| compound | space group | system | method | remark | computed band gap [eV] | experiment |
|---|---|---|---|---|---|---|
| hexagonal titanium diboride | - | under biaxial strain of -4.5% in the (0001) plane | DFT-r2SCAN | - | 0.00 | unstrained TiB2 (P6/mmm): band gap 0 eV (a metal, no gap) |
| Ca2Bi | #139 | - | r2SCAN+D3(BJ) | doubtful: the gap is so narrow that the bands may be crossed or inverted | 0.12 | - |
| BaSrHfO4 | #62 | - | HSEsol | - | 5.24 | - |
| Sc4Co7Ge6 | #229 | uniaxial strain ε = +0.8% along [111] | DFT-r2SCAN | - | 0.00 | - |
| NiMnS2 | #156 | - | DFT-HSE06 | - | 0.89 | - |
| CeMg2C2 | P-3m1 | - | DFT-r2SCAN | - | 0.94 | - |
| tetragonal barium molybdate | - | - | DFT-HSE06 | - | 5.59 | optical gap 4.3 eV (scheelite, powder, solid-state synthesis at 900 C, crystallite size 154 nm, UV-Vis absorption) |
| antifluorite lithium oxide | - | - | GW (G0W0@PBE) | - | 7.40 | band gap 8.0 eV (single crystal) |
| Ge2Br3Cl | #4 | - | DFT-HSE06 | - | 2.49 | - |
| CdBeSi2O6 | #21 | - | DFT-HSE06 | - | 5.17 | - |
| NaBaAl4O6N | #159 | - | DFT-r2SCAN | - | 5.36 | - |
| marcasite-type RuAs2 | Pnnm | +2% biaxial strain in the (001) plane | LAK | - | 0.76 | unstrained RuAs2 (Pnnm): band gap 0.8 eV (powder, 300 K, optical reflectance) |
| Ag3F8 | #2 | - | r2SCANh | - | 1.93 | - |
| TiSiC2 | #115 | under biaxial strain of -2.4% in the (110) plane | GW (G0W0@PBE) | - | 1.04 | - |
| zinc-blende beryllium sulfide | - | - | GW (G0W0@PBE) | - | 4.44 | band gap 5.5 eV |
| sodium chloride | - | keeping the AgCl lattice | HSE06@PBE | - | 6.85 | unstrained NaCl (Fm-3m): band gap 8.7 eV (single crystal, direct) |
| Tl3Hg2F7 | I4/mmm | - | DFT-r2SCAN | - | 2.38 | - |
| Pb2CdF6 | #189 | - | PBE0 | - | 4.79 | - |
| CsLiBeTe2 | #67 | - | DD-r2SCANH with spin-orbit coupling | - | 3.43 | - |
| NaLuOsH6 | #216 | - | DFT-HSE06 | - | 4.21 | - |
| AgHgSI | #19 | - | DFT-HSE06 | - | 2.47 | - |
| CdZn3Ti2O8 | C2 | - | DFT-HSE06 | - | 3.53 | - |
| Cr4AlB4 | Immm | - | DFT-PBE | - | 0.00 | - |
| ruthenium(IV) oxide | #136 | 6 GPa | DFT-PBE | - | 0.00 | RuO2 (P42/mnm) at ambient pressure: band gap 0 eV (a metal, no gap) |
| Cd2SSe | #115 | - | GW (G0W0@PBE) | - | 1.55 | - |
| CdZn3STe3 | #6 | - | HSE06@PBE | - | 1.51 | - |
| RbScTe4 | #125 | - | DFT-HSE06 | - | 0.39 | - |
| HfCoNiSi2 | C2/m | (010) surface, 7.4 Å film | DFT-PBEsol | - | 0.00 | - |
| VSbO5 | #11 | - | DFT-HSE06 | - | 3.73 | - |
| cubic lithium bismuthide | #225 | - | DFT (LDA) | - | 0.45 | band gap 0.7 eV (thermal gap) |
| AgTcO2F4 | #113 | - | DFT-r2SCAN | - | 0.79 | - |
| Rb2MgPb | #129 | - | DFT-r2SCAN | - | 0.00 | - |